Within r2SCAN-L, ZrHfMo in No. 107 is found to have a cell volume per atom of 20.1 Å³/atom.

Ag8InAs7Se16 in No. 2 (no spin) was studied in r2SCANh, where its cell volume per atom equals 23.2 Å³/atom.

NaFeAlH6 in No. 149 (+1.5% biaxial strain in the (0001) plane) was studied in PET-MAD-S 1.6 (machine-learned potential), where its cell volume per atom equals 9.1 Å³/atom.

Within r2SCAN+rVV10, La8As3SeS4 in No. 166 is found to have a cell volume per atom of 27.2 Å³/atom.

La6Al3Ga2Ge in C2 was studied in HSE03, where its cell volume per atom equals 28.7 Å³/atom.

osmium tetroxide (OsO4) in No. 121 (at 1 GPa) was studied in PET-OMat-S+D3(BJ) (machine-learned potential), where its cell volume per atom equals 15.4 Å³/atom. In experiments on OsO4 (C2) at ambient pressure, the volume is 16.43 Å³/atom (diffraction).

Within r2SCAN+rVV10, Cd3SeS2 in No. 36 is found to have a cell volume per atom of 26.1 Å³/atom.

Within r2SCAN+rVV10, Na4LiBr5 in No. 12 is found to have a cell volume per atom of 24.6 Å³/atom.

Within GFN1-xTB (tight binding), ramsdellite titanium dioxide (+1% biaxial strain in the (100) plane) is found to have a cell volume per atom of 10.0 Å³/atom. In experiments on unstrained TiO2 (Pnma), the volume is 11.43 Å³/atom (diffraction).

Within DFT-HSE06, Pb2ZnO3 in No. 36 is found to have a cell volume per atom of 19.3 Å³/atom.

Pd5CuGe in No. 15 was studied in DFT-r2SCAN, where its cell volume per atom equals 14.8 Å³/atom.

CoIn4 in No. 221 was studied in DFT-HSE06, where its cell volume per atom equals 24.2 Å³/atom.

Na6OTe2 in No. 225 was studied in SevenNet-l3i5 (machine-learned potential), where its cell volume per atom equals 25.4 Å³/atom.

Ag7Ga2 in No. 164 was studied in DFT-PBEsol, where its cell volume per atom equals 16.5 Å³/atom.

Zr3InN in No. 221 was studied in vdW-DF-cx, where its cell volume per atom equals 18.1 Å³/atom.

Within DFT-r2SCAN, Cs2Tl3Pb in No. 15 is found to have a cell volume per atom of 44.1 Å³/atom.